Simulation summary

As measured, BP (F-43m) has a shear modulus of 136 GPa, a Young's modulus of 362 GPa (polycrystal, nanoindentation), a C11 of 315 GPa (293 K), a C12 of 100 GPa (293 K), a C44 of 160 GPa (293 K) and a Poisson's ratio of 0.19. PET-OMAD-S (machine-learned potential) gives zinc-blende BP [F-43m] a shear modulus (Hill average) of 134.1 GPa, a Young's modulus (Hill average) of 314.1 GPa, an elastic constant C11 of 300.7 GPa, an elastic constant C12 of 88.82 GPa, an elastic constant C44 of 156.9 GPa and a Poisson's ratio (Hill average) of 0.172. r2SCAN+rVV10 gives rhombohedral CsLuSe5Zn3 [R3m] a net moment of 0.00 μB per atom. r2SCAN+rVV10 predicts that tetragonal AgAlSiTe4 [I-4] has a density of 5.26 g/cm³, an energy above competing phases of -7 meV/atom and a cohesive energy of 3.38 eV/atom. DFT-r2SCAN gives Heusler Rh2SnTi an energy of formation of -0.70 eV per atom. r2SCAN+rVV10 gives YCuS2 [P21/c] a density of 4.90 g/cm³, an energy above competing phases of -22 meV/atom and a cohesive energy of 5.28 eV/atom. DFT-r2SCAN gives K2SeBr3Cl3 [R3m] (1 + 1 superlattice) a density of 3.132 g/cm³, a mean distance to the nearest neighbour of 2.726 Å, a lattice constant a of 7.250 Å, a lattice constant c of 17.59 Å, a mean distance from Br to its nearest neighbour of 2.556 Å and a mean distance from Cl to its nearest neighbour of 2.429 Å. DFT-r2SCAN gives monoclinic Cr2Li9N7 [C2] a net moment of 0.00 μB per atom. DFT-PBEsol predicts that W7Ta [Pm-3] has an energy of formation of 0.10 eV per atom. a learned potential, quasi-harmonic to first order, on a structure that the potential relaxed and DFT didn't gives orthorhombic CrLiNi2O4 [Cmmm] a mean linear thermal expansion at 300 K by a learned potential of 10.4 10⁻⁶/K, a mean linear thermal expansion from 300 to 1000 K by a learned potential of 12.3 10⁻⁶/K, a mean Grüneisen parameter at 300 K by a learned potential of 1.52, a thermal pressure coefficient at 300 K by a learned potential of 5.44 MPa/K, a thermal expansion along a at 300 K by a learned potential of 9.9 10⁻⁶/K and a thermal expansion along b at 300 K by a learned potential of 12.0 10⁻⁶/K. r2SCAN+D4 gives Bi2Ge2As2Se3 [P-3m1] an energy of formation of -0.21 eV per atom. Measurements on CoAl (Pm-3m) find a Young's modulus of 300 GPa (B2, 250 K). DFT (LDA) predicts that B2 CoAl [Pm-3m] has a density of states within about 0.2 eV of the Fermi level of 0.483 states/eV per atom, a mean Fermi velocity of 3.181 10⁵ m/s, a shear modulus (Hill average) of 123.3 GPa, a Young's modulus (Hill average) of 308.7 GPa, an elastic constant C11 of 321.8 GPa and an elastic constant C12 of 150.2 GPa. DFT-r2SCAN predicts that trigonal K2O7Sn2Zr2 [P-3] has a density of 3.77 g/cm³, an energy above competing phases of 115 meV/atom and a cohesive energy of 5.51 eV/atom. r2SCAN+U predicts that tetragonal AlO4V2 [I4_1/amd] has a largest atomic moment of 1.82 μB. DFT-PBE gives orthorhombic Li2Tl [Cmcm] a density of 6.21 g/cm³, an energy above competing phases of -5 meV/atom, a cohesive energy of 1.98 eV/atom and a states at Fermi level of 0.295 per eV per atom. revPBE predicts that orthorhombic ordered Ge0.25Si0.75 [Fmm2] has a calculated smallest direct gap of 0.478 eV. AM05 gives cubic Cu2GeLi [Fm-3m] a density of states within about 0.2 eV of the Fermi level of 0.228 states/eV per atom and a mean Fermi velocity of 10.86 10⁵ m/s.